First-principles data

[r2SCAN+rVV10] BaSrRhP (Amm2, #38): n(Ba 5p) per atom summed over filled states = 5.9, mean energy of the filled barium 5p states measured from the Fermi level = -13.97 eV, n(Rh 4d) per atom summed over filled states = 8.8, mean energy of the filled rhodium 4d states measured from the Fermi level = -2.13 eV, n(P 3p) per atom summed over filled states = 4.5, mean energy of the filled phosphorus 3p states measured from the Fermi level = -2.98 eV
[r2SCAN+rVV10 with HSE06 band edges] alpha-Mg₃Bi₂, H at an interstitial site, optimal growth conditions for forming the defect: charge-state +1 formation energy (EF at the VB maximum) = 1.63 eV, charge-state 0 formation energy (EF at the VB maximum) = 1.63 eV, charge-state -1 formation energy (EF at the VB maximum) = 1.63 eV
[r2SCAN+rVV10] Zn₄MnTe₄Se (I4̄, #82): highest phonon frequency ω_max = 220 cm-1, maximum longitudinal phonon frequency at the Gamma point = 220 cm-1, mean phonon frequency = 133 cm-1, Debye temperature from the mean lattice vibrational frequency = 255 K, width of the largest phonon bandgap = 13 cm-1, ZPE = 24.7 meV atom⁻¹
[DFT (r2SCAN)] MgPd₁₂Ag₃ (P4/mmm, #123): R at λ = 450 nm = 60 %, R at λ = 550 nm = 63 %, R at λ = 633 nm = 65 %, R at λ = 650 nm = 66 %
[HSE06+BSE] SrGeSn₂O₆ (Imm2, #44): lowest direct exciton binding energy = 0.452 eV, refractive index at λ = 589 nm from the Bethe–Salpeter equation = 2.345
[hybrid DFT (HSE06)] MgSe (P42/mnm): unit-cell parameter a = 7.174 Å, lattice constant c = 4.261 Å, density ρ = 3.129 g/cm^3, average nearest-neighbour interatomic distance = 2.555 Å, mean Mg–neighbor distance (4 nearest neighbors) = 2.574 Å [observed: MgSe (phase not stated): density 4.21 g/cm³]
[r2SCAN and r2SCAN+rVV10] Ga₂Te₃ (Cc, #9): largest component of the Pockels tensor = 14.1 pm/V, largest product of the cubed refractive index and the Pockels coefficient = 480 pm/V, largest n³r divided by the dielectric constant along the field = 32.0 pm/V
[r2SCAN+D4] Sb2Se2Te (R-3m): volume per atom = 29.0 A^3/atom [observed: Sb2Se2Te (R3m): volume 28.79 Å³/atom (diffraction)]
[DFT (r2SCAN)] LaIrCu (Imma, #74), (101) surface: γ_surf = 1.26 J/m^2
[r2SCAN+rVV10] YNi₂ (100)/trivanadium silicide (100) interface: interfacial work of separation = 4.03 J/m^2, shortest distance across the interface = 2.23 Å, work function of YNi₂ minus that of V₃Si = 0.235 eV
[WC] In₂GaP₂As (Immm, #71) (remark: doubtful: it includes the strain energy of another functional's geometry): E_f = -0.02 eV atom⁻¹
[DFT (r2SCAN)] Ag₄AlF₇ (C2/m, #12): volume per atom = 13.9 A^3/atom